Simulation summary

MACE-MPA-0 (machine-learned potential) run on Ti2HfCN2 [I4/mmm] (remark: without LO-TO splitting) finished: ω_max(Γ) = 565 cm⁻¹
PET-OMAD-S (machine-learned potential) run on NbTa2TiN4 [I-4m2, No. 119] (remark: without LO-TO splitting) finished: ω_max(Γ) = 626 cm⁻¹
PET-OMAD-S (machine-learned potential) run on chalcopyrite lithium gallium telluride (remark: without LO-TO splitting) finished: ω_max(Γ) = 325 cm⁻¹; vs experimental value: highest zone-centre phonon 340 cm⁻¹ (Raman and infrared spectra)
DFT-PBE run on fluorite-type PtGa2 [Fm-3m] (remark: without LO-TO splitting) finished: ω_max(Γ) = 158 cm⁻¹
PET-OMAD-S (machine-learned potential) run on Al3Cu [P4/mmm, No. 123] (remark: without LO-TO splitting) finished: ω_max(Γ) = 283 cm⁻¹
DFT (r2SCAN) run on Al2Sc3C2O2N [R-3m, No. 166] (remark: without LO-TO splitting) finished: ω_max(Γ) = 743 cm⁻¹
DFT-PBEsol run on L12 Pt3Sc (remark: without LO-TO splitting) finished: ω_max(Γ) = 234 cm⁻¹
DFT-PBEsol run on CsCl-type AgY (remark: without LO-TO splitting) finished: ω_max(Γ) = 124 cm⁻¹
PET-OMat-S (machine-learned potential) run on InB2P2As [P3m1, No. 156] (remark: without LO-TO splitting) finished: ω_max(Γ) = 709 cm⁻¹
PET-OMAD-S (machine-learned potential) run on MoTa [P4/nmm, No. 129] (remark: without LO-TO splitting) finished: ω_max(Γ) = 253 cm⁻¹
SevenNet-0 (machine-learned potential) run on V2TiCN2 [P-6m2, No. 187] (remark: without LO-TO splitting) finished: ω_max(Γ) = 595 cm⁻¹
PET-OMat-S (machine-learned potential) run on tantalum disulfide, ultrathin sheet, under an in-plane biaxial strain of +1% (remark: without LO-TO splitting) finished: ω_max(Γ) = 390 cm⁻¹
DFT (r2SCAN) run on hcp hafnium [P63/mmc, No. 194], -1.5% (10-10) biaxial strain (remark: without LO-TO splitting) finished: ω_max(Γ) = 110 cm⁻¹
r²SCAN+rVV10 run on CdIBr [Pmmn, No. 59] (remark: without LO-TO splitting) finished: ω_max(Γ) = 155 cm⁻¹
DFT (r2SCAN) run on TiTa3Al2C2 [P3m1] (remark: without LO-TO splitting) finished: ω_max(Γ) = 671 cm⁻¹
DFT (r2SCAN) run on W2Ba3O9 [R-3c, No. 167] (remark: without LO-TO splitting) finished: ω_max(Γ) = 866 cm⁻¹